Computed values

We ran r2SCAN with HSE06 band edges on V3Sn on Ge(001) (remark: this method failed its lab check) and found that its n-SBH is 0.57 eV and its p-SBH is 0.08 eV. When interstitial Li in Li4UO5 (space group I4/m) is calculated with r2SCAN with HSE06 band edges, the ZPL energy for hole capture by the 0 charge state is 2.90 eV, the lattice reorganization energy λ (h⁺ capture, initial q = 0) is 0.41 eV, the average phonon energy for hole capture in charge state 0 is 87 meV, the Huang–Rhys factor S (lower bound, hole capture, q = 0) is 4.7, the classical activation energy for non-radiative capture of a hole by the defect with charge 0 is 3.79 eV and the Eem (radiative h⁺ capture, initial charge 0) is 2.49 eV. When HfZrGe2O8 (space group I-4m2) (+3% biaxial strain in the (100) plane, other dimensions held) is calculated with HSE06+BSE, the refractive index at 589 nm including excitonic effects is 2.109. When CuNa2O2 (space group Cmc21, No. 36) is calculated with r2SCAN+U, the bulk elastic modulus is 75 GPa. We ran r2SCAN with hybrid band edges on a-Ba0.7Sr0.3O on GaN (remark: a learned potential made the glass; this method failed a lab check: barrier for electrons) and found that its conduction band offset (CBO, the insulator relative to the semiconductor) is 0.556 eV. We ran HSE06 + spin-orbit coupling on NbSiSb (space group P4/nmm) and found that its ratio of electrical conductivity to relaxation time at 300 K without doping is 100 ×10¹⁸ per Ω m s, its ratio of electrical conductivity to relaxation time at 600 K without doping is 110 ×10¹⁸ per Ω m s and its ratio of electrical conductivity to relaxation time at 900 K without doping is 110 ×10¹⁸ per Ω m s. When Lu5Re2C7 (space group Cmmm) is calculated with r2SCAN, the shear modulus μ is 112 GPa, the modulus of elasticity in tension is 277 GPa, the ν is 0.24, the theoretical density is 11.9 g/cm^3, the B is 177 GPa and the AU is 0.59. We ran r2SCAN+rVV10 on TlMgAuSe2 (space group P2/c) and found that its average Bader charge of Tl is 0.62 e, its average Bader charge of Mg is 1.65 e, its average Bader charge of Au is -0.21 e and its average Bader charge of Se is -1.03 e. When rock salt GeSe (space group Fm-3m, No. 225) is calculated with r2SCAN+rVV10, the theoretical density is 5.76 g/cm^3, the energy relative to competing phases is 76 meV atom⁻¹, the cohesive energy is 3.55 eV/atom and the total DOS at the Fermi energy is 0.00 per eV per atom. Measurements on GeSe (Pnma) find a cohesive energy of 642 kJ/mol (heats of formation). Measurements on GeSe (orthorhombic, Pnma) find a density of 5.6 g/cm³ (298 K). When ThPd2Ge2 (space group I4/mmm) is calculated with r2SCAN, the worst-axis resistivity scaling figure of merit ρ0 × λ is 16.6 ×10⁻¹⁶ Ω m². We ran r2SCAN+rVV10 on S4TaZr (space group P2/m, No. 10) and found that its bulk elastic modulus is 44 GPa. We ran PBEsol on In3SSe3 (space group R-3m, No. 166) and found that its average DOS within approximately ±0.4 eV of the Fermi level is 0.321 states/eV per atom, its G_Hill is 9.59 GPa, its modulus of elasticity (Hill average) is 27.17 GPa, its highest Gamma-point phonon wavenumber of the calculated cell is 260.1 1/cm, its alloy formation enthalpy from the Fd-3m parent compounds In3S4 and In3Se4 is 3.920 meV atom⁻¹ and its νH is 0.416. We ran r2SCAN on SrAuSn2 (space group Cmcm) and found that its average QTAIM atomic volume of Sr is 21.0 Å3, its average QTAIM atomic volume of Au is 29.2 Å3 and its average QTAIM atomic volume of Sn is 30.2 Å3. When Ag5InSr (space group I-4m2, No. 119) is calculated with r2SCAN, the ε″ (interband, 3 eV) is 5.4 and the ε″ (interband, 5 eV) is 4.4. We ran r2SCAN on ILiO3 (space group Pna21, No. 33) and found that its max. EO coefficient rij is 6.62 pm/V, its maximum n³r is 35.9 pm/V and its highest n³r normalized by the relative permittivity in the field direction is 6.69 pm/V. We ran GW (G0W0 from r2SCAN) on inverse spinel Co2O4Ti (space group Imma, No. 74) and found that its calculated direct band gap is 1.76 eV, its calculated Eg (with SOC) is 1.47 eV, its VBM splitting between the two spin channels is 0.05 eV, its magnitude of the conduction-band-edge exchange splitting is 0.14 eV, its QP weight at the VBM is 0.63 and its quasiparticle renormalization factor Z at the CBM is 0.68. We ran r2SCAN + spin-orbit coupling on valence-band holes in Mo2S2Se4Ti (space group P3m1, No. 156) (remark: The undoped crystal's own electrons and holes change the coefficient by 10 μV/K or more up to 10²⁰ per cm³ at 300 K, up to 10²⁰ at 600 K and up to 10²¹ at 900 K, and the second set's often at heavier doping and lower temperature too. Those values, of which some even have their sign reversed, hang on the overlap, and on giving electrons and holes the same relaxation time. r2SCAN can close a real gap. HSE06 gives these bands a gap of 0.05 eV) and found that its Seebeck coefficient at 600 K and a carrier concentration of 1e+19 cm⁻³ is 5 μV/K, its Seebeck coefficient at 600 K and a carrier concentration of 1e+20 cm⁻³ is 18 μV/K and its Seebeck coefficient at 600 K and a carrier concentration of 1e+21 cm⁻³ is 84 μV/K. When Rb2K2RuO4 (space group C2/m) is calculated with r2SCAN shifted to the HSE06 gap, the n(0) is 1.90, the ε∞ is 3.62, the real refractive index (589 nm) is 2.07, the long-wavelength birefringence is 0.304, the birefringence Δn at 589 nm is 0.427 and the direct absorption onset at α = 1 μm⁻¹ is 2.13 eV. We ran r2SCAN on perovskite-type CuO6Ta2 (space group Pmmm, No. 47) and found that its effective density of states in the valence band at 300 K is 1.2e+20 cm^-3, its splitting between the top valence band and the next same-spin band is 0.04 eV and its energy separation between the spin-up and spin-down valence-band maxima is 0.06 eV. When As5GaIn4 (space group Imm2, No. 44) (-1% uniaxial strain along [100]) is calculated with r2SCAN (remark: without LO-TO splitting), the highest optical phonon frequency at Γ is 246 1/cm. Experimentally, unstrained In0.8Ga0.2As (alloy, F-43m) has a highest zone-centre phonon of 250 cm⁻¹ (far-infrared reflectivity). We ran r2SCAN on AlB2LiO5 (space group C2/c, No. 15) (at 300 K) and found that its median mean free path of heat-carrying phonons is 20 nm, its median phonon group velocity (heat-carrying modes) is 3.0 km s⁻¹ and its median τ of heat-carrying phonons is 5.6 ps. When the 119Sn Mössbauer spectrum of La4SnSbO (space group Cmcm) is calculated with r2SCAN+rVV10, the δ(Sn) relative to CaSnO3 or SnO2 is 1.84 mm/s, the Sn quadrupole splitting is -0.24 mm/s, the electric field gradient Vzz at Sn is 2.81 ×10²¹ V/m² and the asymmetry parameter η of the Sn EFG tensor is 0.52. We ran r2SCANh on S4SnZn2 (space group I-4, No. 82) and found that its total (electronic + ionic) dielectric constant is 8.6. We ran r2SCAN on tetragonal Mg2O4Ti and found that its bulk elastic modulus is 160 GPa. Measurements on Mg2O4Ti (cubic inverse spinel, Fd-3m) find a bulk modulus of 166 GPa (powder, 300 K, high-pressure XRD).